| compound | symmetry | theory | result | expt. |
|---|---|---|---|---|
| high-pressure δ-divanadium pentoxide | - | r²SCAN | fully quasi-harmonic mean linear thermal expansivity at T = 300 K computed with r2SCAN 8.8 ×10⁻⁶ K⁻¹; degree of cancellation of the positive thermal expansivity contribution by negative-γ phonon modes at T = 300 K (r2SCAN meta-GGA) 0.0 %; r2SCAN mismatch in average coefficient of linear thermal expansion at 300 K against a target of 17 × 10⁻⁶/K 8.7 ×10⁻⁶ K⁻¹ | V2O5 (Pmmn): linear thermal expansion coefficient = 17.2 10⁻⁶/K (303 to 902 K, X-ray powder diffraction) |
| Al3B4N | Cm | r2SCAN, fully quasi-harmonic | fully quasi-harmonic mean linear thermal expansivity at T = 300 K computed with r2SCAN 5.8 ×10⁻⁶ K⁻¹ | - |
| Heusler FeCo2Si | - | r²SCAN | fully quasi-harmonic mean linear thermal expansivity at T = 300 K computed with r2SCAN 8.4 ×10⁻⁶ K⁻¹; degree of cancellation of the positive thermal expansivity contribution by negative-γ phonon modes at T = 300 K (r2SCAN meta-GGA) 0.0 % | - |